Crystal, Symmetry, measured, Functional, Result
AlB2-type ZrB2, P6/mmm, "linear thermal expansion coefficient = 6.83 10⁻⁶/K (C32), linear thermal expansion coefficient = 6.6 10⁻⁶/K (polycrystal, in the basal plane, 298 to 1023 K, high-temperature X-ray diffraction), linear thermal expansion coefficient = 6.78 10⁻⁶/K (polycrystal, along c, 298 to 1023 K, high-temperature X-ray diffraction), heat capacity = 11.53 cal/(mol K) (single crystal, 298.15 K)", DFT-PBEsol, wavenumber of the lowest-lying optical phonon at the Brillouin zone centre (negative if imaginary) 461.6 cm^-1; direction-averaged CLTE at room temperature 4.673 ppm/°C; linear thermal expansion coefficient perpendicular to the c axis at room temperature 4.045 ppm/°C; linear thermal expansion coefficient parallel to the c axis at room temperature 5.931 ppm/°C; average Grüneisen parameter at room temperature 1.331; isobaric heat capacity at room temperature 48.21 J/(mol K)
ordered Cd0.5Hg0.5Se0.5Te0.5, R3m, -, DFT-PBEsol, wavenumber of the lowest-lying optical phonon at the Brillouin zone centre (negative if imaginary) 24.84 cm^-1; direction-averaged CLTE at room temperature 4.609 ppm/°C; average Grüneisen parameter at room temperature 0.494; isobaric heat capacity at room temperature 48.74 J/(mol K); entropy at 298.15 K 96.54 J/(mol K)
L21 Ag2InY, -, -, PET-OMAD-S (machine-learned potential), wavenumber of the lowest-lying optical phonon at the Brillouin zone centre (negative if imaginary) 90.70 cm^-1; direction-averaged CLTE at room temperature 18.14 ppm/°C; average Grüneisen parameter at room temperature 2.248; isobaric heat capacity at room temperature 101.00 J/(mol K); entropy at 298.15 K 180.48 J/(mol K)
Cs2HgO2, I4/mmm, -, PET-OMAD-S (machine-learned potential), wavenumber of the lowest-lying optical phonon at the Brillouin zone centre (negative if imaginary) 50.32 cm^-1; direction-averaged CLTE at room temperature 28.20 ppm/°C; linear thermal expansion coefficient perpendicular to the c axis at room temperature 38.91 ppm/°C; linear thermal expansion coefficient parallel to the c axis at room temperature 6.771 ppm/°C; average Grüneisen parameter at room temperature 1.360; isobaric heat capacity at room temperature 118.05 J/(mol K)